Simulation summary

With r2SCAN+rVV10, we obtain for BaSe₂ (barium selenide) [C2/m] a hole mass (at 9° from c) of 0.13 m_e, a hole mass (at 9° from the normal to the bc plane) of 0.71 m_e and a hole mass (along b) of 1.3 m_e.
With r2SCAN, we obtain for K₂FePu₃O₁₂ (potassium iron plutonium oxide) [C2/m] an electron density of states mass of 5.1 m_e, an effective density of conduction states at 300 K of 2.9e+20 per cm³, a distance to the next conduction band of its spin of 0.00 eV, a distance to the conduction bottom of the other spin of 0.10 eV, a hole mass of 4.9 m_e and a hole density of states mass of 5.1 m_e.
Calculations on a S-on-As antisite in Na₃AsS₃ [P2₁3] with r2SCAN with HSE06 band edges yield a transition level above valence band (+1/-1) of 1.58 eV and a transition level below conduction band (+1/-1) of 1.86 eV.
Calculations on C8H10N2 [P21/c] (at 2 GPa) with G0W0+BSE yield a binding energy of the lowest direct exciton of 2.149 eV, an energy of the lowest bright exciton of 6.992 eV and a refractive index at 589 nm with excitons of 1.675.
Calculations on MgNi₃O₇ (magnesium nickel oxide) [R-3] (temperature: 300) with HSE06 yield a lattice thermal conductivity in its best direction at 300 K by the Boltzmann equation in HSE06 of 62.89 W/(m K), a mean lattice thermal conductivity with one isotope of each element at 300 K by the Boltzmann equation in HSE06 of 46.59 W/(m K), a share of the heat-carrying phonons' scattering that is by four-phonon collisions at 300 K by the Boltzmann equation in HSE06 of 2.9 %, a free path beyond which half of the heat is carried at 300 K by the Boltzmann equation in HSE06 of 197.9 nm, a lattice thermal conductivity along a at 300 K by the Boltzmann equation in HSE06 of 62.89 W/(m K) and a lattice thermal conductivity along b at 300 K by the Boltzmann equation in HSE06 of 62.89 W/(m K).
With r2SCAN shifted to the HSE06 gap, we obtain for Ba₃WN₄ (barium tungsten nitride) [Pmn2₁] a calculated onset above band gap of 0.58 eV, an onset of direct absorption at 10 per μm of 3.40 eV, a direct absorption at 589 nm of 0.00 per μm and an efficiency of an ideal solar cell 0.5 μm thick by direct absorption of 3.2 %.
With r2SCAN, we obtain for the vacancy–B complex (V_Ga–B_Ga) in wurtzite GaN (remark: B_Ga–v_Ga can rearrange into a lower defect) a transition level above valence band (+1/0) of 0.10 eV, a transition level above valence band (0/-1) of 0.97 eV, a transition level above valence band (-1/-2) of 1.35 eV and a transition level above valence band (-2/-3) of 1.78 eV.
With PBEsol+DMFT, we obtain for CoIrSb₂O₈ [P-1] a largest lasting moment of a d shell in the paramagnet of 0.179 μB, a largest instantaneous moment of a d shell of 1.269 μB and a mass enhancement of the quasiparticles of 1.081.
With r2SCAN, we obtain for Zr₂Pt₃Au₃ intermetallic [R32] a unscreened plasma energy of free electrons of 3.36 eV, a least unscreened plasma energy over polarisations of 3.15 eV, a lowest plasmon of 11.47 eV, a sunlight absorbed by an opaque piece of 47 %, a daylight through a 10 nm film of 21 % and a width of hyperbolic range of 0.00 eV.
With r2SCAN with HSE06 band edges, we obtain for Al substituting for Ti in ordered Hf₀.₅Ti₀.₅O₂ [I4₁/a] a zero phonon line (electron capture at charge 0) of 4.14 eV, a relaxation energy (electron capture at charge 0) of 1.32 eV, a mean phonon energy (electron capture at charge 0) of 49 meV, a classical barrier to nonradiative capture (electron capture at charge 0) of 1.51 eV, an emission peak if radiative (electron capture at charge 0) of 2.82 eV and an emission width at 300 K (electron capture at charge 0) of 0.70 eV.
With r2SCAN, we obtain for ErBi₂O₄Br [P4/mmm] (at a temperature of 300 K) a cubic forces at classical thermal displacements percent of harmonic of 15, a four phonon percent of heat carrying phonons scattering of 11 and a tunnelling percent of conductivity of 3.
Calculations on a (001)-oriented ordered Ta₀.₂₅Nb₀.₇₅O₂ surface [Immm] (3.5-Å-thick slab) with HSE06 yield a calculated band gap of 0.00 eV.
Calculations on Ce₂PuTaN₆ (cerium plutonium tantalum nitride) [P2₁/c] with r2SCAN yield a net magnetic moment of 0.30 μB per atom.
With r2SCAN, we obtain for BiP4O12 [C2/c] a mean Bader charge (Bi) of 2.42 e, a mean Bader charge (P) of 3.88 e and a mean Bader charge (O) of -1.49 e.
With r2SCAN, we obtain for Sc₄IrIn₃ intermetallic [Im-3m] a formation energy of -0.61 eV per atom.
In the lab, Sr2ZnWO6 (Fm-3m) shows a = 7.956 Å (diffraction). With r2SCAN, we obtain for cubic double perovskite Sr₂ZnWO₆ a lattice constant a of 7.963 Å, a density of 6.846 g/cm³ and a mean distance to the nearest neighbour of 2.112 Å.
With r2SCAN, we obtain for Ti₂Sn intermetallic [Pnma] a states at the Fermi level per eV per atom of its element (Ti 3d) of 0.72, a states at the Fermi level per eV per atom of its element (Sn 5s) of 0.007 and a states at the Fermi level per eV per atom of its element (Sn 5p) of 0.097.
Calculations on the HfO₂–Au₃Nb interface with r2SCAN with HSE06 band edges (remark: a learned potential made the glass; doubtful) yield a hole barrier of 3.272 eV.
Calculations on Y₃AuZn intermetallic [Cmcm] with r2SCAN yield a bulk modulus of 66 GPa.
With PET-MAD-S 1.6 (machine-learned potential), we obtain for PbFCl-type LaSeF [P4/nmm] a lowest optical phonon at the zone centre (negative if imaginary) of 72.13 cm⁻¹, a mean lattice thermal conductivity at 300 K of 3.593 W/(m K), a lattice thermal conductivity across the c axis at 300 K of 3.901 W/(m K), a lattice thermal conductivity along the c axis at 300 K of 2.977 W/(m K) and a mean lattice thermal conductivity at 300 K with a single isotope of each element of 3.621 W/(m K).
With r2SCAN, we obtain for glassy hafnium silicon tantalum oxide (Si/(Hf+Si+Ta) = 0.1, Ta/(Hf+Si+Ta) = 0.05) (remark: a learned potential made the glass) a static dielectric constant of 18.690.
Calculations on Pd₃In intermetallic [Pmmn] with HSE06 yield a density of states within about 0.2 eV of the Fermi level of 0.274 states/eV per atom, a shear modulus (Hill average) of 39.14 GPa, a Young's modulus (Hill average) of 108.2 GPa, a Poisson's ratio (Hill average) of 0.382, a longitudinal speed of sound in a polycrystal of 4.275 km/s and a transverse speed of sound in a polycrystal of 1.866 km/s.
With PBE0, we obtain for ZnB₁₂O₁₄(OH)₁₀ [P2₁/c] a lattice constant a of 11.628 Å, a lattice constant b of 8.612 Å, a lattice constant c of 8.703 Å and a cell angle β of 102.13 degrees.
With r2SCAN+rVV10 shifted to the HSE06 gap, we obtain for HgFe₂S₂ (mercury iron sulfide) [I4/mmm] a calculated onset above band gap of 0.26 eV, an onset of direct absorption at 10 per μm of 2.48 eV, a direct absorption at 589 nm of 2.4 per μm and an efficiency of an ideal solar cell 0.5 μm thick by direct absorption of 23.4 %.
With r2SCAN, we obtain for FeGa intermetallic [R-3m] an interband ε2 (3 eV) of 13 and an interband ε2 (5 eV) of 13.
With r2SCAN, we obtain for H hopping between interstitial positions in bixbyite Sc₂O₃ [Ia-3] (singly negative) a migration barrier (in all three dimensions) of 1.54 eV.
Calculations on InGaAlP₃ (indium gallium aluminum phosphide) [Cc] with HSE06 yield a calculated smallest direct gap of 2.580 eV.
Calculations on chalcopyrite LiInS₂ (non-spin-polarized) with r2SCAN+rVV10 yield a formation energy of -1.12 eV per atom.
With r2SCAN, we obtain for a (210)-oriented Mg₃NF₃ surface [Pm-3m] (outermost layer half a plane of MgF₂, subsurface Mg₂NF, from the bulk band edges) a surface electron affinity of 1.29 eV.
In the lab, CoTe2 (Pnnm) shows a formation enthalpy of -19.5 kcal/mol (measured at 603-723 K, corrected to 298 K with estimated heat capacity change, emf cell). With r2SCAN+rVV10, we obtain for CoTe2 [P-3m1] a formation energy of -0.17 eV per atom.
Calculations on TiSnSe₃ (titanium tin selenide) [Pnma] with r2SCAN+rVV10 yield an energy above hull of 15 meV/atom, a cohesive energy of 4.26 eV/atom, a density of 5.45 g/cm³ and a formation energy with spin-orbit coupling of -0.955 eV/atom.
Calculations on ordered Ge₁.₅Sn₁.₅C [Pmm2] with r2SCAN yield a calculated band gap of 0.00 eV.